According to DFT-PBEsol, Bi2Si2O7 [C2/m, no. 12] has a magnetic moment of 0.00 μB per atom.
According to DFT (r2SCAN), PbZrS3 [Pnma, no. 62] has a non-SOC r2SCAN band gap of 1.59 eV.
At the hybrid DFT (HSE06) level, VAu4 [C2/m] (+3% biaxial strain in the (100) plane) shows a V/N of 17.6 Å^3/atom.
At the SevenNet-l3i5 (machine-learned potential) level, La3Mg4Sc [P4/mmm, no. 123] shows a minimum optical phonon frequency ω_min at the Γ point (imaginary modes negative) of 42.85 cm-1.
At the DFT (r2SCAN) level, CaZnF4 [Cmc2_1, no. 36] shows a calcium electric field gradient (Vzz) of 4.02 ×10²¹ V/m², a η of the EFG at Ca of 0.02, an abs(CQ) for Ca of 3.97 MHz, a maximum calcium nuclear quadrupole resonance (NQR) frequency of 0.851 MHz, a zinc electric field gradient (Vzz) of 1.97 ×10²¹ V/m² and a η of the EFG at Zn of 0.23.
At the vdW-DF3-opt2 level, ordered Ba0.5Sr0.5Bi5 [C2/m, no. 12] shows a formation enthalpy of -0.30 eV per atom.
According to r2SCAN+rVV10, melt-quenched amorphous Al0.65Ti0.19Sr0.16O1.515 (remark: a learned potential made the glass; this method failed its lab check; its conductivities tend to be low) has an Allen–Feldman thermal conductivity κAF at T = 100 K of 0.471 W/m·K, an Allen–Feldman thermal conductivity κAF at T = 150 K of 0.702 W/m·K, an Allen–Feldman thermal conductivity κAF at T = 200 K of 0.873 W/m·K, an Allen–Feldman thermal conductivity κAF at T = 250 K of 0.999 W/m·K, an Allen–Feldman thermal conductivity κAF at T = 400 K of 1.21 W/m·K and an Allen–Feldman thermal conductivity κAF at T = 500 K of 1.28 W/m·K.
According to DFT (r2SCAN), Rh3In3Sn [P2_1/m, no. 11] has a modulus of elasticity in shear of 59 GPa and a Young's modulus of 155 GPa.
According to r2SCAN shifted to the HSE06 gap + SOC, Rb2LaBiSe4 [P2/m] has a calculated onset energy in excess of the band gap Eg of 0.17 eV, a threshold energy for direct absorption of 10 per micrometer of 2.45 eV, a direct-transition absorption coefficient α(589 nm) of 1.1 per μm and a theoretical maximum power conversion efficiency of a 0.5 μm thick solar cell from direct absorption of 18.8 %.
At the DFT (r2SCAN) level, breithauptite (nickel antimonide) [P6_3/mmc, no. 194] shows a spectral reflectance R(λ) at 450 nm of 34 %, a spectral reflectance R(λ) at 550 nm of 56 %, a spectral reflectance R(λ) at 633 nm of 59 % and a spectral reflectance R(λ) at 650 nm of 60 %.
At the DFT-PBEsol level, Rb2Li2RhO4 [C2/m] shows a ⟨d⟩ from the Rb site to its 8 NNs of 2.897 Å.
At the DFT (r2SCAN) level, BiScTaO6 [P4_2nm, no. 102] shows a formation enthalpy of -2.60 eV per atom.
At the GFN1-xTB (tight binding) level, GeSi2 [I-4m2] (-1.2% uniaxial strain along [001]) shows an E_strain of 0.812 meV/atom and an applied uniaxial stress (σ > 0 for tension) of -0.940 GPa.
At the r2SCAN+rVV10 level, a film of ZnO(11-20) on tetragonal ZrO2(100), coincidence cell 2 shows a work of separation W_sep of 1.35 J/m^2, a minimum atom–atom distance between film and substrate of 1.87 Å and a dipole-induced potential shift at the interface of 1.09 eV.
According to DFT (r2SCAN), Sc3ZrAl2 [P4/mmm, no. 123] has a magnetic moment of 0.00 μB per atom.
At the DFT (r2SCAN) level, LaAg2Al2 [I4/mmm, no. 139] (under biaxial strain of -0.75% in the (110) plane) (remark: without LO-TO splitting) shows an ω_max(Γ) of 343 cm-1.
According to an independent-particle absorption spectrum (r2SCAN, shifted to G0W0's gap), Zr4O7(O2) [P1, no. 1] has a calculated energy of the absorption threshold above the fundamental gap of 0.08 eV, a birefringence value (Δn) at λ = 230 nm of 0.118 and a real refractive index (230 nm) of 2.52.
In the lab, Na3SbS4 (P-421c) shows a volume of 23.39 Å³/atom (diffraction). At the r2SCAN+rVV10 level, tetragonal sodium thioantimonate [P-42_1c, no. 114] shows a V/N of 22.7 Å^3/atom.
At the hybrid DFT (HSE06) level, Sr2MgRhO6(001) surface [I4/m, no. 87] (top layer MgRhO4, then Sr2O2, from the bulk band edges) shows a surface IP of 6.72 eV.
At the DFT (r2SCAN) level, Sc2NS [P6_3/mmc, no. 194] shows an intraband plasma frequency of 3.83 eV, an rms Fermi velocity ⟨v_F²⟩^(1/2) of 4.39 ×10⁵ m/s, a ρ0λ product of 15.2 ×10⁻¹⁶ Ω m², a ħω_p,min of 1.54 eV, a ħω_p (max) of 4.56 eV and a figure of merit ρλ along the optimal transport axis of 10.8 ×10⁻¹⁶ Ω m².
According to DFT (r2SCAN), Pu2Ni17 [P63/mmc] has a calculated band-gap energy of 0.00 eV.
At the r2SCAN0 level, BaPd7ClF15 [R3] shows a maximum local magnetic moment of 1.55 μ_B, a magnetisation μ0M of 0.07 T and a magnetic energy difference ΔE = E_other − EFM (lowest-energy other order) of -37 meV per magnetic atom.
At the DFT (r2SCAN) level, LuPd2Ge [Pnma, no. 62] shows an Im ε_inter at ħω = 3 eV of 12 and an Im ε_inter at ħω = 5 eV of 7.2.
At the r2SCAN+rVV10 level, BaIr4Bi12 [Im-3, no. 204] shows a compression modulus of 86 GPa.